NiScS2 (space group P3m1, trigonal)
functional: r2SCAN
electric field gradient Vzz at Ni: -0.56 ×10²¹ V/m²
asymmetry parameter of the electric field gradient at Ni: 0.00
absolute value of the nuclear quadrupole coupling constant of nickel: 2.17 MHz
position of the highest-frequency peak in the nickel NQR spectrum: 1.09 MHz
electric field gradient Vzz at Sc: 0.27 ×10²¹ V/m²
asymmetry parameter of the electric field gradient at Sc: 0.00

Na4Bi3InS8 (space group R-3m, rhombohedral)
functional: r2SCAN
electric field gradient Vzz at Bi: 3.27 ×10²¹ V/m²
asymmetry parameter of the electric field gradient at Bi: 0.37
absolute value of the nuclear quadrupole coupling constant of bismuth: 33.3 MHz
position of the highest-frequency peak in the bismuth NQR spectrum: 5.49 MHz
electric field gradient Vzz at In: 0.69 ×10²¹ V/m²
asymmetry parameter of the electric field gradient at In: 0.00

MnFe2Ni (space group I4/mmm)
functional: r2SCAN
electric field gradient Vzz at Mn: -0.95 ×10²¹ V/m²
asymmetry parameter of the electric field gradient at Mn: 0.00
absolute value of the nuclear quadrupole coupling constant of manganese: 7.59 MHz
position of the highest-frequency peak in the manganese NQR spectrum: 2.28 MHz
electric field gradient Vzz at Fe: 4.37 ×10²¹ V/m²
asymmetry parameter of the electric field gradient at Fe: 0.00

Sr2Zn5Si (space group Cmcm)
functional: r2SCAN
electric field gradient Vzz at Si: -1.71 ×10²¹ V/m²
asymmetry parameter of the electric field gradient at Si: 0.01

LuFe2Si2 (space group I4/mmm, tetragonal)
functional: r2SCAN
electric field gradient Vzz at Si: 0.97 ×10²¹ V/m²
asymmetry parameter of the electric field gradient at Si: 0.00

PaWO4 (space group I-4m2)
functional: r²SCAN+U
electric field gradient Vzz at W: -7.52 ×10²¹ V/m²
asymmetry parameter of the electric field gradient at W: 0.01

CoRhAl2 (space group P4/mmm)
functional: r2SCAN
electric field gradient Vzz at Al: -0.04 ×10²¹ V/m²

Sr3RuN3 (space group P6_3/m, hexagonal)
functional: r2SCAN
electric field gradient Vzz at Sr: 6.47 ×10²¹ V/m²
asymmetry parameter of the electric field gradient at Sr: 0.16
absolute value of the nuclear quadrupole coupling constant of strontium: 47.7 MHz
position of the highest-frequency peak in the strontium NQR spectrum: 7.94 MHz
electric field gradient Vzz at Ru: 3.72 ×10²¹ V/m²
asymmetry parameter of the electric field gradient at Ru: 0.00

Sc5ZrZn4 (space group P4/mmm, tetragonal)
functional: r2SCAN
electric field gradient Vzz at Zr: 2.00 ×10²¹ V/m²
asymmetry parameter of the electric field gradient at Zr: 0.00
absolute value of the nuclear quadrupole coupling constant of zirconium: 8.51 MHz
position of the highest-frequency peak in the zirconium NQR spectrum: 2.55 MHz

CaPdAgZn (space group R3m, rhombohedral)
functional: r2SCAN
electric field gradient Vzz at Ca: -2.43 ×10²¹ V/m²
asymmetry parameter of the electric field gradient at Ca: 0.00
absolute value of the nuclear quadrupole coupling constant of calcium: 2.40 MHz
position of the highest-frequency peak in the calcium NQR spectrum: 0.514 MHz
electric field gradient Vzz at Pd: 7.03 ×10²¹ V/m²
asymmetry parameter of the electric field gradient at Pd: 0.00

Eu2PtSi3 (space group P6/mmm, hexagonal)
functional: r2SCAN
electric field gradient Vzz at Si: -1.64 ×10²¹ V/m²

C6H6BrCuNO4 (space group P2_1/c, monoclinic)
functional: r²SCAN+rVV10
electric field gradient Vzz at N: 4.80 ×10²¹ V/m²
asymmetry parameter of the electric field gradient at N: 0.42
absolute value of the nuclear quadrupole coupling constant of nitrogen: 2.37 MHz
position of the highest-frequency peak in the nitrogen NQR spectrum: 2.03 MHz
electric field gradient Vzz at Cu: -14.8 ×10²¹ V/m²
asymmetry parameter of the electric field gradient at Cu: 0.21

CrMn2GeN (space group P-4m2, tetragonal)
functional: r2SCAN
electric field gradient Vzz at Cr: -4.82 ×10²¹ V/m²
asymmetry parameter of the electric field gradient at Cr: 0.00
absolute value of the nuclear quadrupole coupling constant of chromium: 17.5 MHz
position of the highest-frequency peak in the chromium NQR spectrum: 8.74 MHz
electric field gradient Vzz at Mn: -7.61 ×10²¹ V/m²
asymmetry parameter of the electric field gradient at Mn: 0.33

KAmSiS4 (space group P2_1, monoclinic)
functional: r²SCAN+rVV10
electric field gradient Vzz at K: 0.91 ×10²¹ V/m²
asymmetry parameter of the electric field gradient at K: 0.42
absolute value of the nuclear quadrupole coupling constant of potassium: 1.32 MHz
position of the highest-frequency peak in the potassium NQR spectrum: 0.680 MHz
electric field gradient Vzz at Si: -1.03 ×10²¹ V/m²
asymmetry parameter of the electric field gradient at Si: 0.50

VFePd2 (space group P4/mmm, tetragonal)
functional: r2SCAN
electric field gradient Vzz at Pd: 4.44 ×10²¹ V/m²
asymmetry parameter of the electric field gradient at Pd: 0.94
absolute value of the nuclear quadrupole coupling constant of palladium: 70.8 MHz
position of the highest-frequency peak in the palladium NQR spectrum: 18.9 MHz

LaCe3Ac4N8 (space group R-3m, rhombohedral)
functional: r2SCAN
electric field gradient Vzz at La: 9.46 ×10²¹ V/m²
asymmetry parameter of the electric field gradient at La: 0.00
absolute value of the nuclear quadrupole coupling constant of lanthanum: 47.1 MHz
position of the highest-frequency peak in the lanthanum NQR spectrum: 10.1 MHz

post-aragonite BaCO3
functional: r2SCAN
electric field gradient Vzz at Ba: 11.1 ×10²¹ V/m²
asymmetry parameter of the electric field gradient at Ba: 0.55
absolute value of the nuclear quadrupole coupling constant of barium: 63.3 MHz
position of the highest-frequency peak in the barium NQR spectrum: 33.2 MHz
electric field gradient Vzz at C: 2.92 ×10²¹ V/m²
asymmetry parameter of the electric field gradient at C: 0.02
lab value: BaCO3 (Pnma): field gradient asymmetry = 0.33 (for Ba, by nuclear magnetic resonance), quadrupole coupling = 17.4 MHz (for Ba, for ¹³⁷Ba, by nuclear magnetic resonance)

BaGaAsO (space group P6_3mc, hexagonal)
functional: r2SCAN
electric field gradient Vzz at O: 6.40 ×10²¹ V/m²
asymmetry parameter of the electric field gradient at O: 0.00
absolute value of the nuclear quadrupole coupling constant of oxygen: 3.96 MHz
position of the highest-frequency peak in the oxygen NQR spectrum: 1.19 MHz

Zn2FeSbO6 (space group P2_1/m, monoclinic)
functional: r²SCAN+U
electric field gradient Vzz at Fe: 3.38 ×10²¹ V/m²
asymmetry parameter of the electric field gradient at Fe: 0.82
electric field gradient Vzz at Sb: 17.4 ×10²¹ V/m²
asymmetry parameter of the electric field gradient at Sb: 0.11
absolute value of the nuclear quadrupole coupling constant of antimony: 229 MHz
position of the highest-frequency peak in the antimony NQR spectrum: 68.5 MHz

C6H8MnO4 (space group C2/c, monoclinic)
functional: r²SCAN+rVV10
electric field gradient Vzz at Mn: -3.81 ×10²¹ V/m²
asymmetry parameter of the electric field gradient at Mn: 0.28
absolute value of the nuclear quadrupole coupling constant of manganese: 30.4 MHz
position of the highest-frequency peak in the manganese NQR spectrum: 8.99 MHz

Li6NI3 (space group I4/m)
functional: r2SCAN
electric field gradient Vzz at N: -0.57 ×10²¹ V/m²
absolute value of the nuclear quadrupole coupling constant of nitrogen: 0.282 MHz
position of the highest-frequency peak in the nitrogen NQR spectrum: 0.211 MHz

orthorhombic MnNiGe
functional: r2SCAN
electric field gradient Vzz at Mn: -1.95 ×10²¹ V/m²
asymmetry parameter of the electric field gradient at Mn: 0.05
absolute value of the nuclear quadrupole coupling constant of manganese: 15.5 MHz
position of the highest-frequency peak in the manganese NQR spectrum: 4.66 MHz
electric field gradient Vzz at Ni: 0.77 ×10²¹ V/m²
asymmetry parameter of the electric field gradient at Ni: 0.89

Cs5PaS5 (space group C2, monoclinic)
functional: r²SCAN+rVV10
electric field gradient Vzz at Pa: 56.9 ×10²¹ V/m²
asymmetry parameter of the electric field gradient at Pa: 0.08

Sc3Cu3Ge2Si (space group P-62m, hexagonal)
functional: r2SCAN
electric field gradient Vzz at Si: 0.26 ×10²¹ V/m²
asymmetry parameter of the electric field gradient at Si: 0.00